Experimentally, unstrained HfO2 (P21/c) has a volume of 11.53 Å³/atom (diffraction). We ran r2SCAN meta-GGA on ferroelectric orthorhombic HfO₂ ((001) in-plane biaxial strain of -2%) and found that its volume is 10.8 Å^3/atom.